hexagonal YScZn2Sn2 (P63/mmc) was studied in r2SCAN, where its V/N equals 21.9 Å³/atom.
rhombohedral Cd4ZnSeTe4 (R3m) was studied in SevenNet-0 (machine-learned potential), where its V/N equals 33.7 Å³/atom.
Within r²SCAN+U, tetragonal Sr8Mn3RuO16 (I4/mmm) is found to have a V/N of 13.3 Å³/atom.
orthorhombic HfSb2 (Pnma) was studied in PBEsol, where its V/N equals 23.2 Å³/atom. Experiment gives HfSb2 (Pnnm) a volume of 24.00 Å³/atom (diffraction).
Within r²SCAN+rVV10, orthorhombic C5H7N3 (P212121) is found to have a V/N of 8.2 Å³/atom. In experiments on C5H7N3 (P212121), the volume is 8.60 Å³/atom (120 K, diffraction).
tetragonal Ge5Se4Te (I4/mmm) was studied in PBEsol, where its V/N equals 22.4 Å³/atom.
Be3ZnSe4 (P-43m) (at 8 GPa) was studied in r2SCAN, where its V/N equals 17.0 Å³/atom.
Within r2SCAN, ScHf2Pd9 (P4/mmm) is found to have a V/N of 15.7 Å³/atom.